RbAg₂SbS₄ (P3₂21)
functional: optB88-vdW
a-axis length: 6.671 Å
lattice constant c: 16.765 Å
measured: a = 6.63, c = 16.7 Å (diffraction)

Ba2Ru3O8 (C2/m), -1.2% biaxial strain in the (001) plane
functional: r²SCAN
a-axis length: 11.71 Å
lattice parameter b: 6.275 Å
lattice constant c: 5.512 Å
crystallographic density D_x: 6.163 g/cc
avg. NN distance r_NN: 2.063 Å
distance from oxygen to the closest atom in its first coordination shell: 1.948 Å

Ba₃Cr₂O₈ (R3̄m)
functional: r2SCAN+rVV10
a-axis length: 5.706 Å
lattice constant c: 21.327 Å
measured: a = 5.741, c = 21.389 Å (298 K, powder X-ray diffraction)

MnSnGe (I4mm), spins parallel
functional: GGA-PBEsol
a-axis length: 3.279 Å
lattice constant c: 9.513 Å
crystallographic density D_x: 7.995 g/cc
avg. NN distance r_NN: 2.619 Å

L12 Fe₃Ga
functional: r²SCAN
a-axis length: 3.641 Å
crystallographic density D_x: 8.162 g/cc
avg. NN distance r_NN: 2.575 Å
measured: a = 3.701 Å (diffraction)

Mo₂Ru₃Ni₃ (P6̄m2), Ag-for-Ru substitution, 1 in 9
functional: r²SCAN
a-axis length: 5.369 Å
lattice constant c: 4.190 Å
average bond length at the dopant site (12 nearest neighbors): 2.682 Å
volume change per atom: 0.980 %

hexagonal Mn₅Si₃
functional: GGA-PBE
a-axis length: 6.778 Å
lattice constant c: 4.640 Å
measured: a = 6.912, c = 4.81 Å (hexagonal)

ScInGa₂N₄ (P2/m), +2% uniaxial strain along [001]
functional: r²SCAN
a-axis length: 5.409 Å
lattice parameter b: 3.112 Å
lattice constant c: 5.504 Å
crystallographic density D_x: 6.797 g/cc
avg. NN distance r_NN: 2.172 Å
distance from nitrogen to the closest atom in its first coordination shell: 2.119 Å

Rb₃AuSn₄ (Pmmn), Hg-for-Au substitution, 1 in 4
functional: r²SCAN
a-axis length: 7.211 Å
lattice parameter b: 13.31 Å
lattice constant c: 6.625 Å
average bond length at the dopant site (4 nearest neighbors): 2.892 Å
volume change per atom: 0.062 %

Ac₂SiI₂ (P3̄m1), -1% biaxial strain in the (0001) plane
functional: rev-vdW-DF2
a-axis length: 4.578 Å
lattice constant c: 11.10 Å
crystallographic density D_x: 6.066 g/cc
avg. NN distance r_NN: 3.260 Å
distance from actinium to the closest atom in its first coordination shell: 3.162 Å
longest Ac bond length in the first coordination shell: 3.406 Å

FrLiHgS2 (I-4m2)
functional: r²SCAN
a-axis length: 4.297 Å
lattice constant c: 14.50 Å
crystallographic density D_x: 6.136 g/cc
avg. NN distance r_NN: 2.815 Å

InAl₄P₅ (I4̄)
functional: r²SCAN
a-axis length: 8.783 Å
lattice constant c: 5.562 Å
crystallographic density D_x: 2.923 g/cc
avg. NN distance r_NN: 2.388 Å

Cu₂MnHfS₄ (I4̄2m), +2% biaxial strain in the (010) plane
functional: HSE
a-axis length: 8.029 Å
lattice parameter b: 7.726 Å
lattice constant c: 10.97 Å
crystallographic density D_x: 4.772 g/cc
avg. NN distance r_NN: 2.383 Å
distance from hafnium to the closest atom in its first coordination shell: 2.408 Å

CsB₃O₅ (P2₁2₁2₁)
functional: r2SCAN+D4
a-axis length: 6.190 Å
lattice parameter b: 8.498 Å
lattice constant c: 9.171 Å
measured: a = 6.213, b = 8.521, c = 9.17 Å (diffraction, on the paper's own axes)

zircon-type HoVO₄
functional: r2SCAN0
a-axis length: 7.050 Å
lattice constant c: 6.220 Å
measured: a = 7.121, c = 6.293 Å

MgCd₃S₃Se (Pmmm)
functional: HSE
a-axis length: 3.862 Å
lattice parameter b: 5.461 Å
lattice constant c: 7.728 Å
crystallographic density D_x: 5.468 g/cc
avg. NN distance r_NN: 2.703 Å

Nb₃CoNi₂Si₃ (P3m1)
functional: r²SCAN
a-axis length: 3.817 Å
lattice constant c: 10.66 Å
crystallographic density D_x: 6.659 g/cc
avg. NN distance r_NN: 2.370 Å

ZrIr7 (Fm-3m)
functional: r²SCAN
a-axis length: 7.807 Å
crystallographic density D_x: 20.05 g/cc
avg. NN distance r_NN: 2.760 Å

CuPN2 (I-42d)
functional: r²SCAN
a-axis length: 4.460 Å
lattice constant c: 7.671 Å
crystallographic density D_x: 5.334 g/cc
avg. NN distance r_NN: 1.757 Å
measured: a = 4.503, c = 7.616 Å (powder X-ray diffraction)

Cs₅P₅Se₁₂ (P4̄)
functional: vdW-DF3-opt2
a-axis length: 13.754 Å
lattice constant c: 7.509 Å
measured: a = 13.968, c = 7.546 Å (292 K, diffraction)

chalcopyrite CdSiAs₂
functional: GGA-PBEsol
a-axis length: 5.874 Å
lattice constant c: 10.968 Å
measured: a = 5.884, c = 10.882 Å (chalcopyrite, 298 K)

rock-salt EuS
functional: HSE06+D3
a-axis length: 5.859 Å
measured: a = 5.968 Å (fcc, 298 K)

Sn₃Si₂C₃ (Fmm2)
functional: GGA-PBEsol
remark: doubtful
a-axis length: 6.474 Å
lattice constant c: 11.16 Å

Zn₇S₃Se₄ (Imm2), -0.5% biaxial strain in the (001) plane
functional: r²SCAN
a-axis length: 3.903 Å
lattice parameter b: 27.36 Å
lattice constant c: 5.565 Å
crystallographic density D_x: 4.860 g/cc
avg. NN distance r_NN: 2.377 Å
distance from selenium to the closest atom in its first coordination shell: 2.425 Å